{"compound": "YLiCl₂", "space_group": "P6₃/mmc", "system": "spin polarization neglected", "method": "DFT-r2SCAN", "bulk modulus B [GPa]": 45}
{"compound": "TaTiN₂", "space_group": "P-3m1", "method": "DFT-PBEsol", "bulk modulus B [GPa]": 313}
{"compound": "MnP-type RhGe", "system": "spin polarization neglected", "method": "DFT-r2SCAN", "bulk modulus B [GPa]": 169}
{"compound": "AgAl3", "space_group": "I4/mmm", "method": "EAM (force field)", "bulk modulus B [GPa]": 96}
{"compound": "half-Heusler NiTiSb", "method": "DFT-PBE", "bulk modulus B [GPa]": 126}
{"compound": "rock-salt PbSe", "space_group": "Fm-3m", "method": "DFT-PBEsol", "bulk modulus B [GPa]": 54, "expt.": "bulk modulus 54 GPa (cubic, from elastic constants)"}
{"compound": "NbTiMo2", "space_group": "Cmmm", "method": "DFT-PBEsol", "bulk modulus B [GPa]": 209}
{"compound": "NaCl-type CaSe", "system": "(001) biaxial strain, ε = -1.2%", "method": "DFT-PBEsol", "bulk modulus B [GPa]": 57, "expt.": "unstrained CaSe (Fm-3m): bulk modulus 51 GPa (equation of state)"}
{"compound": "Ag₆CuLiO₄", "space_group": "I222", "method": "MACE-MPA-0 (machine-learned potential)", "bulk modulus B [GPa]": 76}
{"compound": "LuNaF₄", "space_group": "I4/mcm", "method": "DFT-r2SCAN", "bulk modulus B [GPa]": 73}
{"compound": "Al₅AgMoW", "space_group": "P4/mmm", "method": "EAM (force field)", "bulk modulus B [GPa]": 71}
{"compound": "ScYN2", "space_group": "R3m", "method": "DFT-PBEsol", "bulk modulus B [GPa]": 131}
{"compound": "BiSnSbTe₄", "space_group": "R3m", "method": "DFT (LDA)", "bulk modulus B [GPa]": 42}
{"compound": "L10 PdCu", "space_group": "P4/mmm", "method": "DFT-PBEsol", "bulk modulus B [GPa]": 184}
{"compound": "CoVSi", "space_group": "F-43m", "method": "DFT-PBEsol", "bulk modulus B [GPa]": 209}
{"compound": "In₂Pt", "space_group": "Fm-3m", "method": "PET-OMAD-S (machine-learned potential)", "bulk modulus B [GPa]": 99}
{"compound": "ScMg₃B₈", "space_group": "P6/mmm", "method": "DFT-PBEsol", "bulk modulus B [GPa]": 165}
{"compound": "Pb₂BaAs₂", "space_group": "P-3m1", "method": "DFT-PBEsol", "bulk modulus B [GPa]": 37}
{"compound": "ZnSiN₂", "space_group": "P3m1", "system": "(0001) biaxial strain, ε = +2%", "method": "DFT-PBEsol", "bulk modulus B [GPa]": 165}
{"compound": "CsK2Au3Bi2", "space_group": "P63/mmc", "method": "r²SCAN+rVV10", "bulk modulus B [GPa]": 19}
{"compound": "ordered Mo₃Si₀.₅Ge₀.₅", "space_group": "Pm-3", "method": "DFT-PBEsol", "bulk modulus B [GPa]": 263}
{"compound": "FeSeS", "space_group": "P2₁/c", "method": "DFT-r2SCAN", "bulk modulus B [GPa]": 138}
{"compound": "AlGaO₃", "space_group": "R3m", "system": "(0001) biaxial strain, ε = -0.5%", "method": "PBE+D3(BJ)", "bulk modulus B [GPa]": 107}
{"compound": "ordered Sr₀.₅Ca₀.₅Rh₂As₂", "space_group": "P4/mmm", "system": "spin polarization neglected", "method": "DFT-r2SCAN", "bulk modulus B [GPa]": 79}